| Formula | Symmetry | System | measured | Theory | Remark | Result |
|---|---|---|---|---|---|---|
| trigonal ScGe2As3S | P3m1 | - | - | r2SCAN+rVV10 | - | mean atomic volume 23 A^3/atom |
| orthorhombic MoCoP | Pnma | - | - | DFT-PBE | - | mass density 8.46 g/cm³; energy relative to the most stable decomposition products -106 meV/atom; E_coh 5.57 eV/atom; DOS at the Fermi level 0.47 per eV per atom |
| MgCN2 | R-3m | - | - | PET-OMAD-S (machine-learned potential) | - | elastic tensor component C11 145.9 GPa; elastic tensor component C12 47.13 GPa; elastic tensor component C13 63.03 GPa; elastic tensor component C33 369.4 GPa; elastic tensor component C44 -2.93 GPa |
| Ba3CaIr2O9 | P-3m1 | - | - | DFT-r2SCAN | - | mean atomic volume 14 A^3/atom |
| cubic Rb2NaBiCl6 | Fm-3m | - | - | the Bethe-Salpeter equation (on r2SCAN's bands) | - | Bethe-Salpeter binding energy E_b of the first singlet exciton 1.138 eV; energy of the first bright exciton relative to the lowest singlet exciton 0.000 meV; first bright exciton's total oscillator strength 2.01 per nm³; lowest bright exciton oscillator strength for optimally polarised light 2.0 per nm³; exciton singlet–triplet splitting 819.9 meV |
| hexagonal AgTiGe(10-10) surface | P-62m | 11.7 Å thick | - | DFT-PBE | - | density of states within about 0.2 eV of the Fermi energy 0.807 states/eV per atom; degree of spin polarisation around E_F -7.02 %; maximum local spin moment 0.614 μB |
| hexagonal YNi2Zn3 | P6/mmm | - | - | DFT-PBEsol | - | total magnetic moment per atom 0.0 μB/atom |
| orthorhombic BaSrAl2Si2 | Pmm2 | - | - | PBEsol with the coupling to phonons | - | electronic specific heat coefficient γ 12.78 mJ/(mol K²) |
| cubic Y2PtZn | Fm-3m | - | - | DFT-PBEsol | - | E_form -0.8 eV/atom |
| Sn | P63/mmc | - | Sn (I41/amd): bulk modulus 53 GPa | PET-OMAD-S (machine-learned potential) | - | bulk elastic modulus 41 GPa |
| β-brass (CuZn) | Pm-3m | element: Zn | - | PBEsol, harmonic | - | softest optical mode frequency at q = 0 in GGA-PBEsol (negative if unstable) 210 1/cm; highest Γ-point phonon frequency without LO-TO splitting (PBEsol) 210 1/cm; min ω_ph(q) over cell-doubling q (PBEsol, < 0 if imaginary) 24 1/cm; most negative phonon frequency (PBEsol, 0 if no imaginary modes) 0 1/cm; maximum lattice vibrational frequency at the PBEsol level 236 1/cm; average phonon frequency (PBEsol) 149 1/cm |
| trigonal Pd2AgSn2 | P3m1 | neutral missing Pd atom (v_Pd) (next to 3 Ag, 3 Pd and 5 Sn), 30-atom supercell, elemental reference states | - | rev-vdW-DF2 | doubtful: it includes the strain energy of another functional's geometry | E_f -0.1 eV |
| rhombohedral SnGeSeTe(11-20) surface | R3m | 8.5 Å thick | - | rev-vdW-DF2 | - | E_surf 0.4 J m⁻² |
| monoclinic CdSbS2Br | C2/m | - | volume 24.56 Å³/atom (293 K, diffraction) | HSE06+D3 | - | mean atomic volume 24 A^3/atom |
| cubic Ba2CoTeO6 | Fm-3m | - | - | r2SCAN+U | - | site magnetic moment (max.) 2.63 μB; μ_0M_s 0.00 T; min(E_non-FM) − E_FM -19.7 meV per magnetic atom |
| hexagonal K3Sb | - | - | - | GLLB-SC | - | CBM effective mass 0.25 m_0 |
| BaMnON | P4/nmm | double counting: following, kelvin: 600 | - | PBEsol+DMFT at 600 K, paramagnetic | - | paramagnetic DMFT band gap 1.0 eV; largest persistent on-site moment along one axis in the paramagnetic DMFT solution 3.8 μB; maximum instantaneous local moment along a single axis (DMFT) 3.95 μB |
| B1 ScSb | - | (110) biaxial strain, ε = +1% | - | DFT-PBEsol | without LO-TO splitting | ω_max(Γ) 222 1/cm |
| SnGeSi | P3m1 | neutral O interstitial, 24-atom cell | - | DFT-r2SCAN | - | largest displacement of a host atom 0.523 angstrom |
| rhombohedral NaAsCO | R3m | - | - | DFT-HSE06 | - | calculated VBM–CBM gap 3.6 eV |
| tetragonal Ca5Zn3 | I4/mcm | - | - | r2SCAN+rVV10 | - | mean atomic volume 29 A^3/atom |
| tetragonal Ti4ReGa3 | I4/mcm | - | - | DFT-PBE | - | total magnetic moment per atom 0.2 μB/atom |
| diamond cubic Si(111) surface | Fd-3m | 12.6 Å thick hydrogen-passivated film | - | SCAN | - | γ (relative to bulk and molecular H2) 0.112 J m⁻² |
| trigonal Ni2CdIn2 | P-3m1 | - | - | DFT-r2SCAN | - | mean atomic volume 17 A^3/atom |
| trigonal AgHg2TaF6 | P-31m | - | - | DFT-r2SCAN | - | photon-energy span of the optically clear window above the lowest-lying plasmon mode 0.37 eV; width of the photon-energy interval showing hyperbolic behaviour 1.76 eV; CIELAB chroma C*_ab 3; CIELAB L* 74; redness (a*) 2; CIELAB yellow-blue coordinate b* 2 |
| cubic Sm2Ru2O7 | Fd-3m | - | - | DFT-r2SCAN | - | mass density 7.49 g/cm³; energy relative to the most stable decomposition products -10 meV/atom |
| cubic ordered KI0.75Br0.25 | Pm-3m | - | - | DFT-PBE | - | mean atomic volume 44 A^3/atom |
| orthorhombic SrCu2GeSe4 | Ama2 | - | - | DFT-HSE06 | - | calculated VBM–CBM gap 1.7 eV |
| tetragonal KMnP | P4/nmm | - | - | DFT-r2SCAN | - | E_form -0.7 eV/atom |
| zinc-blende CdTe | F-43m | - | hole mass 0.72 mₑ (of the heavy hole) | DFT-PBE | - | hole conductivity effective mass (directional harmonic mean) 0.139 m_0 |
| rutile GeO2 | P42/mnm | - | - | DFT-HSE06 | - | total magnetic moment per atom 0.0 μB/atom |
| rhombohedral In2CTe | R3m | - | - | DFT-PBE | - | bulk elastic modulus 46 GPa |